LaZrSb (No. 139) by r²SCAN+rVV10 => magnetization M 0.00 Bohr magnetons per atom
RbAuP (No. 129) by r²SCAN+rVV10 => magnetization M 0.00 Bohr magnetons per atom
HfZrSiBr₂ (No. 156) by r²SCAN+rVV10 => magnetization M 0.00 Bohr magnetons per atom
CsLaTiO4 (P4/nmm) by r²SCAN => magnetization M 0.00 Bohr magnetons per atom
YbPdTl (No. 189) by r²SCAN => magnetization M 0.00 Bohr magnetons per atom
FeIr3Ga2 (P-3m1) by GGA-PBE => magnetization M 0.70 Bohr magnetons per atom
Ti2ON2 (C2/c) by HSE => magnetization M 0.00 Bohr magnetons per atom
K₄CdBi₂ (No. 166) by r²SCAN+rVV10 => magnetization M 0.00 Bohr magnetons per atom
K2FeF6 (Fm-3m) by GGA-PBE => magnetization M 0.22 Bohr magnetons per atom
Cs₂MoCl₄ (No. 123) by r²SCAN+U+rVV10 => magnetization M 0.00 Bohr magnetons per atom
KLiS (No. 187) by GGA-PBE => magnetization M 0.00 Bohr magnetons per atom
g-carbon nitride (No. 187) by r²SCAN+rVV10 => magnetization M 0.00 Bohr magnetons per atom
strontium metaborate (No. 148) by r²SCAN+rVV10 => magnetization M 0.00 Bohr magnetons per atom
Eu₂(BO₃)Br (No. 164) by GGA-PBE => magnetization M 2.00 Bohr magnetons per atom
Cs₂LiAgPo₂ (No. 51) by r²SCAN+rVV10 => magnetization M 0.00 Bohr magnetons per atom
CsBaSrReO₆ (No. 7) by r²SCAN => magnetization M 0.00 Bohr magnetons per atom
cubic Laves phase GdPt₂ by r²SCAN (remark: the magnetic order is undecided) => magnetization M 2.38 Bohr magnetons per atom [expt.: net moment 2.33 μB/atom (roughly, by magnetic measurements)]
RePtB (No. 187) by r²SCAN => magnetization M 0.00 Bohr magnetons per atom
In₃MoBr₅ (No. 12) by r²SCAN+U => magnetization M 0.00 Bohr magnetons per atom
CsRbPa₂Se₆ (No. 11) by r²SCAN => magnetization M 0.00 Bohr magnetons per atom
Zr2ReTc3 (Cmcm) by r²SCAN => magnetization M 0.00 Bohr magnetons per atom
potassium metathioborate (No. 15) by r²SCAN => magnetization M 0.00 Bohr magnetons per atom
TaVO5 (P4/n) by r²SCAN => magnetization M 0.00 Bohr magnetons per atom
PbSi3O8 (Immm) by PBE0 => magnetization M 0.00 Bohr magnetons per atom
Ca₂YNbO₆ (No. 14) by r²SCAN => magnetization M 0.00 Bohr magnetons per atom
RbAg₂NbS₄ (No. 1) by r²SCAN+rVV10 => magnetization M 0.00 Bohr magnetons per atom
3R-molybdenum disulphide (No. 160) by r²SCAN+rVV10 => magnetization M 0.00 Bohr magnetons per atom
LaN₂ (No. 71) by GGA-PBEsol => magnetization M 0.00 Bohr magnetons per atom
AlSbO₃ (No. 162) by r²SCAN+rVV10 => magnetization M 0.00 Bohr magnetons per atom
MnSe₂O₆ (No. 14), +3% uniaxial strain along [001], other dimensions held by WC => magnetization M 0.33 Bohr magnetons per atom
LuZrF₆ (No. 225) by r²SCAN => magnetization M 0.00 Bohr magnetons per atom
PBr₂Cl (No. 2) by r²SCAN+D4 => magnetization M 0.00 Bohr magnetons per atom